Calculations on Co4 O8 Rb1 (space group I4/m) with r²SCAN yield a volume per atom of 9.9 Å^3/atom. Calculations on Ga1 Ru2 Zr1 (space group Fm-3m) with r²SCAN yield a volume per atom of 15.4 Å^3/atom. Calculations on osarsite (OsAsS) with PET-OMAD-S (machine-learned potential) yield a volume per atom of 16.2 Å^3/atom. With r²SCAN, we obtain for Rb2FeF6 (space group I4/mmm) a volume per atom of 17.0 Å^3/atom. Calculations on Ag2 Br4 Cd1 (space group Imma) with r²SCAN yield a volume per atom of 28.7 Å^3/atom. Calculations on Al1 Cl3 O2 S1 (space group P-1) with r²SCAN+D4 yield a volume per atom of 22.3 Å^3/atom. In experiments on it, the volume is 22.58 Å³/atom (168 K, diffraction). With r²SCAN, we obtain for Er1 Li1 O2 (space group I4$_{1}$/amd) a volume per atom of 12.3 Å^3/atom. Experimentally, it has a volume of 12.53 Å³/atom (diffraction). Calculations on Tl2CdGeTe4 (space group I-42m) with r²SCAN+rVV10 yield a volume per atom of 31.6 Å^3/atom. When it is measured, the volume is 31.08 Å³/atom (175 K, diffraction). Calculations on La2 O7 Re2 (space group Fd-3m) with r²SCAN yield a volume per atom of 13.5 Å^3/atom. Calculations on C16 Zr$_{2}$Rh with r²SCAN yield a volume per atom of 19.9 Å^3/atom. Calculations on I3 Sn1 Tl1 (space group R3c) with r²SCAN yield a volume per atom of 45.6 Å^3/atom. Calculations on Nb4 O16 Te3 (space group P2$_{1}$) with r²SCAN+D4 yield a volume per atom of 13.8 Å^3/atom. With GGA-PBE, we obtain for Cl6 Na1 Ti2 (space group Fdd2) a volume per atom of 24.3 Å^3/atom. Calculations on AuCu3-type YSn$_{3}$ (space group Pm-3m) with revPBE yield a volume per atom of 27.2 Å^3/atom. With GGA-PBEsol, we obtain for Li3In2 (space group R-3m) a volume per atom of 18.4 Å^3/atom. In the lab, it shows a volume of 19.18 Å³/atom (diffraction). With r²SCAN, we obtain for hcp Mg a volume per atom of 22.6 Å^3/atom. Experiment gives it a volume of 23.24 Å³/atom (diffraction).